Calculated properties

Sc3Au4 (I4/mmm) | r²SCAN | Fermi-level DOS projected onto Sc 3d orbitals (per eV per Sc atom): 0.59 | Fermi-level DOS projected onto Au 5d orbitals (per eV per Au atom): 0.038
silicon(IV) sulfide (SiS2) (I4/mcm, no. 140) | PET-OMat-S+D3(BJ) (machine-learned potential) | volume per atom: 25.7 Å^3/atom [observed: SiS2 (I-42d): volume = 21.34 Å³/atom (diffraction)]
MgZnMnSiO6 (Cmce, no. 64) | r2SCAN+U | principal EFG component V_zz at the Si site: -0.40 ×10²¹ V/m² | asymmetry parameter of the electric field gradient at Si: 0.02
LiBa2OsO6 (Fm-3m, no. 225), (100) surface plane, top layer half a plane of Ba, then O | r²SCAN | μ_loc (topmost Os atoms): 0.37 μ_B
Tl3BiSe4 (R-3m, no. 166) | r2SCAN+rVV10 | Fermi-level DOS projected onto Tl 6s orbitals (per eV per Tl atom): 0.020 | Fermi-level DOS projected onto Tl 6p orbitals (per eV per Tl atom): 0.014 | Fermi-level DOS projected onto Bi 6s orbitals (per eV per Bi atom): 0.001 | Fermi-level DOS projected onto Bi 6p orbitals (per eV per Bi atom): 0.008 | Fermi-level DOS projected onto Se 4p orbitals (per eV per Se atom): 0.021
α-quartz silicon dioxide (P3221, no. 154), +1% axial strain in the [0001] direction | r²SCAN | strain averaged over the two transverse directions: -0.111 %
Rb4Bi3SbSe8 (R-3m, no. 166) | r2SCAN+rVV10 | ⟨V_Bader⟩(Rb): 28.4 Å3 | ⟨V_Bader⟩(Bi): 24.0 Å3 | ⟨V_Bader⟩(Sb): 22.9 Å3 | ⟨V_Bader⟩(Se): 36.5 Å3
hydrogen fluoride (HF) (Cmc21, no. 36) | r2SCAN+rVV10 | volume per atom: 8.2 Å^3/atom